Al2Ga2N3P (P3m1, no. 156), (0001) plane strained biaxially by +1.6%; rev-vdW-DF2; mean atomic volume 13.3 A^3/atom
Ge2PaRb3Te6 (C2/m, no. 12); r2SCAN+rVV10; mean atomic volume 35.7 A^3/atom
NNbO2Sr (P4mm, no. 99); HSE06; mean atomic volume 14.1 A^3/atom
C12H11N3O4 (P21, no. 4); r2SCAN+rVV10; mean atomic volume 9.3 A^3/atom
BC2P (Pna21, no. 33); r²SCAN; mean atomic volume 8.1 A^3/atom
F6ScTl (R-3, no. 148); r²SCAN; mean atomic volume 15.3 A^3/atom
Ca2CuGaRh (Imm2, no. 44), under 2 GPa; r2SCAN+SOC; mean atomic volume 19.9 A^3/atom
KSSeY (R3m, no. 160); LAK; mean atomic volume 27.9 A^3/atom
Mn2S3 (R-3); r²SCAN; mean atomic volume 18.4 A^3/atom
Ca4MgSe5 (R-3m, no. 166); r2SCAN+rVV10; mean atomic volume 24.6 A^3/atom
GaInPd2 (P4/mmm, no. 123); LAK; mean atomic volume 17.2 A^3/atom
Nb3W4 (I4/mmm, no. 139); mBEEF; mean atomic volume 16.2 A^3/atom
Ba2Pt3Sn4Ge (P-4m2); r²SCAN; mean atomic volume 24.8 A^3/atom
paramelaconite (Cu4O3), ε_[100] = -0.75%, uniaxial; r²SCAN; mean atomic volume 11.8 A^3/atom; vs experimental value: unstrained Cu4O3 (I41/amd): volume = 12.09 Å³/atom (diffraction)
Ca3Ga8 (Immm); r²SCAN; mean atomic volume 21.3 A^3/atom
Tl2MnF5·H2O (Cmcm, no. 63); r2SCAN+U+rVV10; mean atomic volume 13.8 A^3/atom